Simulation summary

1. monoclinic SrAuSbTe3 [P21/m, no. 11]: r2SCAN+rVV10 elastic constant C44 17.7 GPa, elastic constant C55 16.4 GPa, elastic constant C66 33.5 GPa, elastic constant C15 -3.7 GPa, elastic constant C25 -1.8 GPa, elastic constant C35 0.3 GPa
2. orthorhombic rubidium barium bismuth oxide (RbBa2BiO5) [Immm, no. 71]: r2SCAN upper limit of the phonon spectrum 623 cm-1, highest LO phonon frequency at Γ 588 cm-1, average phonon frequency ⟨ω⟩ 229 cm-1, Debye temperature ΘD based on the mean phonon frequency ⟨ω⟩ 439 K, maximum phonon gap 29 cm-1, ZPE 42.5 meV per atom
3. tetragonal cobalt aluminum carbide (Co8Al3C) [P422, no. 89]: PBEsol calculated E_gap 0.0 eV
4. zircon-type ScVO4 [I41/amd], Mg on Sc's site: HSE06 (+/−) level relative to the valence band maximum 1.07 eV, (+/−) level's depth below the conduction band minimum 3.17 eV
5. CdZnTe2(100) [P-4m2] [zincblende (110)] on a HfGeO4(112) [I41/a] substrate: r2SCAN+rVV10 interface separation energy 0.81 J m-2, shortest distance across the interface 1.89 angstrom, interface dipole (ID) -0.78 eV
6. tetragonal Sr3YSn12 intermetallic [P4/mmm, no. 123]: r2SCAN Drude plasma energy ħΩ_p 4.85 eV, √⟨v_F²⟩ 7.71 ×10⁵ m/s, electrical resistivity times electron MFP 17.8 ×10⁻¹⁶ Ω m², minimum plasma energy ħω_p 4.72 eV, ωp,max 4.91 eV, resistivity–mean free path product along the best axis 17.4 ×10⁻¹⁶ Ω m²
7. rhombohedral PdAu2 intermetallic [R-3m, no. 166], (11-20) surface, 8.5 Å thick layer: HSE06 calculated E_gap 0.0 eV
8. rhombohedral strontium lanthanum niobium oxide (Sr3LaNb3O12) [R3, no. 146]: r2SCAN upper limit of the phonon spectrum 842 cm-1, highest LO phonon frequency at Γ 842 cm-1, average phonon frequency ⟨ω⟩ 323 cm-1, Debye temperature ΘD based on the mean phonon frequency ⟨ω⟩ 620 K, maximum phonon gap 23 cm-1, ZPE 60.1 meV per atom
9. monoclinic Ga3Al2N3Sb2 [Cm, no. 8]: r2SCAN average bond length from Sb to its 4 closest atoms 2.776 angstrom
10. Ca4NF5 [Immm]: an estimate of Ce³⁺'s light (PBEsol ΔSCF and a learned potential's force constants, scaled to measurement) est. Ce(III) 5d-to-4f transition energy in emission 2.16 eV
11. orthorhombic lead cadmium oxide (PbCdO3) [Pnma, no. 62]: r2SCAN shifted to the HSE06 gap refractive index in the long-wavelength limit 2.49, ε_inf 6.20, refractive index at 589 nm 2.60, double refraction at long wavelengths 0.043, Δn at 589 nm 0.138, direct optical absorption onset E_onset at 1 μm⁻¹ 1.31 eV
12. tetragonal calcium copper nitride (CaCuN) [P42/mmc, no. 131]: r2SCAN rigidity modulus 53.4 GPa, Young's modulus E 137 GPa, negative ratio of transverse to axial strain 0.28, calculated density 4.30 g/cm³, inverse volume compressibility 98.7 GPa, universal anisotropy index A^U 1.1